At the r²SCAN level, tetragonal ZrPd2Au (I4/mmm) shows a softest optical mode frequency at q = 0 (negative if unstable) of 119.3 cm-1.
According to EAM (force field), tetragonal Ta3Co (P4/mmm) has a softest optical mode frequency at q = 0 (negative if unstable) of 99.60 cm-1.
According to HSE, orthorhombic ZrPt (Pmma) (at the lattice parameters of TiPt) has a softest optical mode frequency at q = 0 (negative if unstable) of 85.82 cm-1.
At the rigid-ion Morse (force field) level, rhombohedral Ca3SiO5 (R3m) (-1.2% biaxial strain in the (10-10) plane) shows a softest optical mode frequency at q = 0 (negative if unstable) of 32.14 cm-1.
According to N12, trigonal B2Al4P5As (P3m1) has a softest optical mode frequency at q = 0 (negative if unstable) of 60.35 cm-1.
According to PET-OMat-S (machine-learned potential), tetragonal AgHg2GaSe4 (I-42m) has a softest optical mode frequency at q = 0 (negative if unstable) of 24.14 cm-1, a κ_l,avg (300 K) of 0.688 W m-1 K-1, a lattice thermal conductivity perpendicular to the c axis at 300 K of 0.720 W m-1 K-1, a c-axis κ_lat at 300 K of 0.624 W m-1 K-1 and a mean phonon thermal conductivity κ_ph at 300 K, excluding phonon-isotope scattering of 0.690 W m-1 K-1.
According to BEEF-vdW, tetragonal Cs2AuBr (P4/mmm) (at the lattice parameters of Cs2AuCl) has a softest optical mode frequency at q = 0 (negative if unstable) of 38.58 cm-1.
According to SevenNet-l3i5 (machine-learned potential), PdIn (Pm-3m) (-0.8% uniaxial strain along [110]) has a softest optical mode frequency at q = 0 (negative if unstable) of 123.0 cm-1.
At the HSE level, SbAlO2S (P4mm) (remark: doubtful) shows a softest optical mode frequency at q = 0 (negative if unstable) of -71.64 cm-1.
At the r²SCAN level, alpha-SnS (biaxially strained by -1% in the (100) plane) shows a softest optical mode frequency at q = 0 (negative if unstable) of 36.92 cm-1, a κ_l,avg (300 K) of 2.753 W m-1 K-1 and a mean phonon thermal conductivity κ_ph at 300 K, excluding phonon-isotope scattering of 2.828 W m-1 K-1. Experiment gives unstrained SnS (Pnma) a thermal conductivity of 2.42 W/(m K) (single crystal, 300 K, light flash and DSC).
According to GGA-PBEsol, tetragonal Hf2GaSb3 (P-4m2) has a softest optical mode frequency at q = 0 (negative if unstable) of 78.49 cm-1.
According to PBEsol+D3, NaNO2 (Imm2) (at 2.5 GPa) has a softest optical mode frequency at q = 0 (negative if unstable) of 155.3 cm-1.
At the r²SCAN level, tetragonal LaPt3Ge (P4mm) shows a softest optical mode frequency at q = 0 (negative if unstable) of 58.11 cm-1.
At the GGA-PBEsol level, monoclinic Ag2CdSiSe3Te (Cm) (biaxially strained by -3% in the (100) plane) shows a softest optical mode frequency at q = 0 (negative if unstable) of 11.83 cm-1.
According to GGA-PBEsol, orthorhombic Cu2GeTe3 (Imm2) (under uniaxial strain of -2.25% in the [001] direction, other dimensions fixed) has a softest optical mode frequency at q = 0 (negative if unstable) of 43.68 cm-1.
At the GGA-PBEsol level, orthorhombic LaYRhCu (Amm2) shows a softest optical mode frequency at q = 0 (negative if unstable) of 70.76 cm-1.
According to MACE-MPA-0 (machine-learned potential), orthorhombic BaO3 (Aea2) (at 10 gigapascals) (remark: doubtful: it relaxed to a cell whose proportions differ from the given one's by over 8%) has a softest optical mode frequency at q = 0 (negative if unstable) of -32.10 cm-1.
At the GFN1-xTB (tight binding) level, BeSe (P42/mnm) (-1% uniaxial strain along [001]) shows a softest optical mode frequency at q = 0 (negative if unstable) of 56.99 cm-1.
At the HSE level, cubic MgNiCuZn (F-43m) shows a softest optical mode frequency at q = 0 (negative if unstable) of 127.2 cm-1.
At the r²SCAN level, BaAgBiSe3 (P21/m) shows a softest optical mode frequency at q = 0 (negative if unstable) of 31.65 cm-1, a κ_l,avg (300 K) of 0.805 W m-1 K-1 and a mean phonon thermal conductivity κ_ph at 300 K, excluding phonon-isotope scattering of 0.806 W m-1 K-1.
According to HSE, tetragonal NbNi4 (I4/m) has a softest optical mode frequency at q = 0 (negative if unstable) of 176.3 cm-1.
According to PET-OMat-S (machine-learned potential), TiNbCuAl5 (P4/mmm) has a softest optical mode frequency at q = 0 (negative if unstable) of 47.93 cm-1.
According to SevenNet-0 (machine-learned potential), rhombohedral V3RhGaTe8 (R3m) has a softest optical mode frequency at q = 0 (negative if unstable) of 52.39 cm-1.
At the r²SCAN level, Co3Zn (P4/mmm) shows a softest optical mode frequency at q = 0 (negative if unstable) of 143.8 cm-1.